Simulation summary

Compound & Symmetry & Case & measured & Method & Result \\
\hline
strontium lanthanum aluminate & I4mm, tetragonal & - & SrLaAlO4 (tetragonal, I4/mmm): density = 5.93 g/cm³ & r2SCANh & calculated minimum direct band gap 4.58 eV; crystal density 5.98 g/cm³; energy relative to the most stable decomposition products -9 meV/atom \\
AlNaH2 & C2/m, monoclinic & - & - & DFT-r2SCAN & magnetic moment 0.0 μB per atom \\
rock salt scandium arsenide & - & - & - & DFT (LDA) & bulk modulus B 99 GPa \\
LiPt3 & Pm-3m & on the lattice of LiAu3 & - & DFT-PBEsol & near-Fermi-level density of states (DOS, window half-width ≈ 0.2 eV) 0.731 states/eV per atom; mean magnitude of the group velocity on the Fermi surface 4.350 10⁵ m/s \\
Mg2P2Se6 & R-3, rhombohedral & - & - & r2SCAN+rVV10 & closest approach in energy of the next band to the lowest conduction band in the vicinity of the CBM 0.13 eV; smallest energy separation to the next band among states near the valence band maximum 0.29 eV \\
CdAl2S4 & Fd-3m & on the lattice of ZnAl2S4 & - & DFT (LDA) & effective mass of electrons 0.39 m_0 \\
TaHgO3 & C2/m, monoclinic & - & - & DFT-HSE06 & cell volume per atom 18 Å^3/atom \\
tantalum nitride & P6_3/mmc, hexagonal & - & - & DFT-r2SCAN & magnetic moment 0.0 μB per atom \\
NaCl-type mercury sulfide & - & - & HgS (phase not stated): cohesive energy = 391 kJ/mol (heats of formation); HgS (trigonal, red, P3121): density = 8.1 g/cm³ (293 K) & r2SCAN+rVV10 & crystal density 9.36 g/cm³; energy relative to the most stable decomposition products 142 meV/atom; cohesive energy 2.01 eV atom⁻¹; DOS at the Fermi level 0.50 per eV per atom \\
AuCu3B4Se8 & P-4, tetragonal & - & - & DFT-HSE06 & calculated E_g 2.5 eV \\
SiH & P-3m1, trigonal & 2D slab, thickness 1 layer & - & r2SCAN+D3(BJ) & cleaving energy 0.2 J/m^2 \\
nitratine (sodium nitrate) & R-3c, rhombohedral & P = 7.5 GPa & NaNO3 (R-3c) at ambient pressure: volume = 12.69 Å³/atom (diffraction) & SCAN & cell volume per atom 10 Å^3/atom \\